* trigonal N1 Ni1 V1 (space group P3m1, trigonal): DFT (r2SCAN) calculated bandgap energy 0.00 eV
* orthorhombic Cs1 La1 O6 Zr2 (space group Amm2, orthorhombic), [010] axis strained uniaxially by -3%: hybrid DFT (HSE06) (remark: doubtful: the step to a band edge, which was taken from another method's bands, may not hold here) calculated bandgap energy 4.67 eV
* cubic boron nitride: DFT (r2SCAN) calculated bandgap energy 5.01 eV; vs experiment: band gap 6.4 eV (zincblende, 300 K, indirect)
* stishovite (SiO2) (space group P42/mnm), at 4 GPa: DFT (PBEsol) calculated bandgap energy 5.58 eV; vs experiment: SiO2 (P42/mnm) at ambient pressure: optical gap 8.75 eV (single crystal, 290 K, optical absorption threshold)
* RbInTe2 (space group I4/mcm): hybrid DFT (HSE06) calculated bandgap energy 1.84 eV
* ZrSc3N4 (space group Pm-3m): DFT (PBE) calculated bandgap energy 0.00 eV
* MgS2O7 (space group P21): DD-r2SCANH calculated bandgap energy 11.00 eV
* tetragonal Al1 S2 Tl1 (space group I4/mcm, tetragonal): hybrid DFT (HSE06) calculated bandgap energy 1.23 eV
* orthorhombic Ag1 Nb1 Rb2 Te4 (space group Fddd, orthorhombic): hybrid DFT (HSE06) calculated bandgap energy 1.81 eV
* monoclinic I1 Ir1 Se1 (space group C2/m, monoclinic): hybrid DFT (HSE06) calculated bandgap energy 1.65 eV
* InAl5Sb6 (space group P31m), +1.2% biaxial strain in the (10-10) plane: DFT (PBE) calculated bandgap energy 0.70 eV
* tetragonal Cl4 Cs2 I2 Pd1 (space group I4/mmm, tetragonal): DD-r2SCANH with spin-orbit coupling calculated bandgap energy 1.38 eV
* antifluorite dimagnesium stannide, +3% biaxial strain parallel to (001), zero out-of-plane strain: DFT (r2SCAN) calculated bandgap energy 0.00 eV; vs experiment: unstrained Mg2Sn (antifluorite, Fm-3m): band gap 0.21 eV (298 K)
* rock salt lead(II) telluride: hybrid DFT (HSE06) calculated bandgap energy 1.15 eV; vs experiment: band gap 0.31 eV (cubic, 298 K)
* cubic In1 Li2 Mg1 (space group Fm3̄m, cubic): DFT (r2SCAN) calculated bandgap energy 0.00 eV
* orthorhombic Co1 Si4 Ti1 (space group Amm2, orthorhombic): DFT (r2SCAN) calculated bandgap energy 0.00 eV
* cubic SrSnO3 (space group Pm-3m): HSE06@PBE calculated bandgap energy 3.18 eV; vs experiment: SrSnO3 (Pnma): band gap 4.1 eV
* rhombohedral K1 Se2 Y1 (space group R3̄m, rhombohedral), in the KYS₂ lattice: DFT (PBEsol) calculated bandgap energy 1.45 eV
* monoclinic lithium azide (LiN₃) (space group C2/m, monoclinic): hybrid DFT (HSE06) calculated bandgap energy 5.02 eV
* tetragonal As1 P2 Rb1 Zn4 (space group P4/mmm, tetragonal): hybrid DFT (HSE06) calculated bandgap energy 0.96 eV
* Lu2Te3 (space group Fddd): hybrid DFT (HSE06) calculated bandgap energy 1.24 eV
* orthorhombic B2 Be2 O5 (space group Ima2, orthorhombic), start: r²SCAN: GW (G0W0 from r2SCAN) calculated bandgap energy 8.96 eV
* half-Heusler ZrPtGe (space group F4̄3m, cubic), in the TiPtGe lattice: GW (G0W0 from PBE) calculated bandgap energy 1.75 eV
* tetragonal B1 P1 Se4 (space group I4̄, tetragonal): DFT (r2SCAN) calculated bandgap energy 1.50 eV